We ran r2SCAN+rVV10 on potassium vanadium telluride (KV5Te8) (C2/m, #12) and found that its Bader partial charge averaged over K sites is 0.82 e, its Bader partial charge averaged over V sites is 1.15 e and its Bader partial charge averaged over Te sites is -0.82 e.
When Hf2ZrO (Cc) (-0.5% biaxial strain in the (001) plane) is calculated with HISS, the N(E) within ~0.2 eV of E_F is 0.200 states/eV per atom, the energy relative to the unstrained structure is 0.911 meV per atom and the average in-plane normal stress (+ tensile, − compressive) is -1.710 GPa.
We ran r2SCAN+SOC on electrons in anti-Ruddlesden-Popper Ba4Sb2O (I4/mmm) (remark: The undoped crystal's own electrons and holes change the coefficient by 10 μV/K or more up to 10¹⁸ per cm³ at 900 K, and the second set's often at heavier doping and lower temperature too. Those values hang on the gap, and on giving electrons and holes the same relaxation time. r2SCAN usually makes a gap too narrow. HSE06 gives these bands a gap of 0.95 eV) and found that its Seebeck coefficient α for a doping density of 1e+18/cm³ at room temperature is -333 μV/K, its Seebeck coefficient α for a doping density of 1e+19/cm³ at room temperature is -152 μV/K and its Seebeck coefficient α for a doping density of 1e+20/cm³ at room temperature is -44 μV/K.
When potassium rhodium neptunium sulfide (K2Rh2NpS6) (C2/m, #12) is calculated with r²SCAN, the cohesion energy is 4.39 eV/atom, the density is 4.68 g/cc and the energy of formation including the spin-orbit interaction is -1.240 eV/atom.
We ran r²SCAN on the Y-P pair (Y_Zr–P_Si) in zircon (ZrSiO4) and found that its relative energy of the most stable configuration found at 4.68 Å separation (q = 0, closest pair set to zero) is 0.23 eV.
When potassium barium antimonide (KBaSb) (P63/mmc, #194) is calculated with r²SCAN, the stiffness matrix element C13 is 8.12 GPa, the stiffness matrix element C33 is 32.05 GPa, the stiffness matrix element C44 is 15.47 GPa, the VRH Poisson's ratio is 0.259, the longitudinal wave velocity of the polycrystalline aggregate is 3.118 km/s and the shear sound speed (polycrystalline) is 1.778 km/s.
When P42/mnm MgF2(100) on Pnma CaTiO3(001) is calculated with r2SCAN+rVV10, the separation work is 1.75 J/m^2, the shortest nearest-neighbor distance across the interface is 2.01 Å and the interfacial dipole shift is 1.41 eV.
We ran HISS on Hf2OsAl3 (P63/mmc) and found that its N(E) within ~0.4 eV of E_F is 0.450 states/eV per atom.
We ran r²SCAN on Sr2NiRh4As3 (P-4m2) and found that its Bader partial charge averaged over Sr sites is 1.39 e, its Bader partial charge averaged over Ni sites is 0.03 e, its Bader partial charge averaged over Rh sites is -0.47 e and its Bader partial charge averaged over As sites is -0.31 e.
When Mg5Pt6Al (Immm) is calculated with r²SCAN, the lattice parameter a is 4.176 Å, the unit-cell parameter b is 6.980 Å, the c-axis lattice parameter is 12.52 Å, the density is 12.00 g/cc, the average nearest-neighbor distance is 2.680 Å and the minimum interatomic distance is 2.643 Å.
When Mg4Te3Se (P-4m2, #115) is calculated with r²SCAN, the κ_ph,a (300 K, r2SCAN BTE) is 12.47 W/m·K, the r2SCAN lattice thermal conductivity κ_L in the b direction at room temperature from the phonon Boltzmann equation is 12.47 W/m·K, the κ_L along c at room temperature (r2SCAN-BTE) is 10.08 W/m·K, the thermal-conductivity-weighted median phonon mean free path at room temperature from r2SCAN BTE calculations is 101.7 nm, the κ_L (avg., isotopically pure, 300 K, r2SCAN-BTE) is 12.33 W/m·K and the 4-phonon to total scattering rate ratio τ_4ph⁻¹/τ_tot⁻¹ for heat-carrying modes at room temperature (r2SCAN) is 16.1 %.
We ran r2SCAN+D3(BJ) on Ti3S3SeTe2 (Cm) (on the lattice of Mo3S3SeTe2) and found that its N(E) within ~0.2 eV of E_F is 0.352 states/eV per atom.
When rubidium potassium thallium bromide (Rb3KTl2Br6) (C2/m, #12) is calculated with r2SCAN+rVV10, the ΔH_f is -1.62 eV/atom.
When intermetallic Fe6NiPd5 (Immm, #71) is calculated with HSE, the computed band gap is 0.00 eV.
We ran SCAN+rVV10 on Ti2Rh (I4/mmm) (+1% biaxial strain in the (100) plane) and found that its N(E) within ~0.2 eV of E_F is 0.432 states/eV per atom, its Fermi-surface average of v_F is 4.262 10⁵ m/s, its energy relative to the unstrained structure is 3.591 meV per atom and its average in-plane normal stress (+ tensile, − compressive) is 3.484 GPa.
We ran r²SCAN on intermetallic HfZr3Pt2 (P4mm, #99) and found that its Bader partial charge averaged over Pt sites is -1.84 e.
When LaNa9Si4S12 (C2, #5) is calculated with r²SCAN, the mean atomic volume is 22.0 Å³/atom.
When intermetallic YMg5Ir (Cmcm, #63) is calculated with r²SCAN, the stiffness matrix element C44 is 27.6 GPa, the stiffness matrix element C55 is 56.1 GPa and the stiffness matrix element C66 is 41.8 GPa.
When silver manganese indium telluride (AgMn2InTe4) (I-42m, #121) is calculated with r2SCAN+rVV10, the m_e* is 0.78 m₀.
When HfNbN2 (Fd-3m) is calculated with GGA-PBEsol, the magnetization M is 0.00 μB/atom.
We ran GGA-PBEsol on PtAu2 (Cmcm) and found that its computed band gap is 0.00 eV.
When C9H7CrNO3 (P-1) is calculated with r2SCAN+rVV10, the mean atomic volume is 10.2 Å³/atom. Measurements on it find a volume of 10.85 Å³/atom (150 K, diffraction).
When hafnium iridium aluminum silicide (Hf3IrAl3Si2) (P-62m, #189) is calculated with r²SCAN, the absorptive part of the interband relative permittivity at 0.5 eV is 61, the absorptive part of the interband relative permittivity at 0.75 eV is 41, the absorptive part of the interband relative permittivity at 1 eV is 31, the absorptive part of the interband relative permittivity at 1.25 eV is 23, the absorptive part of the interband relative permittivity at 1.5 eV is 20 and the absorptive part of the interband relative permittivity at 2 eV is 26.
When tetragonal Mo2B is calculated with GGA-PBEsol, the N(E) within ~0.4 eV of E_F is 0.645 states/eV per atom.
When yttrium scandium sulfide (Y5ScS6) (C2/m, #12) is calculated with r²SCAN, the stiffness matrix element C44 is 80.6 GPa, the stiffness matrix element C55 is 79.2 GPa, the stiffness matrix element C66 is 53.5 GPa, the stiffness matrix element C15 is -36.6 GPa, the stiffness matrix element C25 is 36.8 GPa and the stiffness matrix element C35 is 0.5 GPa.
When intermetallic Fe3Ni6Zn (P21/m, #11) is calculated with r²SCAN, the plasma frequency is 5.27 eV, the rms electron group velocity at E_F is 4.43 ×10⁵ m/s, the ρ_0λ product is 11.5 ×10⁻¹⁶ Ω m², the ω_p,min is 5.06 eV, the largest intraband plasma frequency is 5.41 eV and the product of bulk resistivity and mean free path (ρ_0λ) along the optimal axis is 9.05 ×10⁻¹⁶ Ω m².
When palladium sulfide (Pd3S) (Cmcm, #63) is calculated with r²SCAN, the shear modulus is 42 GPa and the elastic modulus (E) is 114 GPa.
When scandium osmium oxide (ScOsO4) (P21/c, #14) is calculated with r²SCAN, the Os–O nearest-neighbor distance is 1.93 Å and the Sc–O nearest-neighbor distance is 2.07 Å.
When Li on the Ca site (Li_Ca) in strontium calcium hafnium oxide (SrCa3Hf4O12) (Pm, #6) (1b (0.98, 0.5, 0.91)) is calculated with r2SCAN with HSE06 band edges, the 300 K emission peak width (FWHM) for capture of a CBM electron by the 0 charge state is 0.68 eV.
When CeAuGeH (P4/nmm) is calculated with HSE, the magnitude of the largest Ce magnetic moment within atomic spheres is 0.94 μB.
When Ga2SiO5 (Cmcm, #63) is calculated with r²SCAN, the lowest q = 0 optical phonon frequency ν_opt (minus sign if imaginary) is 55.29 cm-1.
We ran GGA-PBEsol on tin silicide (SnSi3) (P3m1, #156) (+1.5% (0001) biaxial strain, out-of-plane dimension fixed) and found that its energy relative to the unstrained structure is 5.470 meV per atom and its average in-plane normal stress (+ tensile, − compressive) is 2.504 GPa.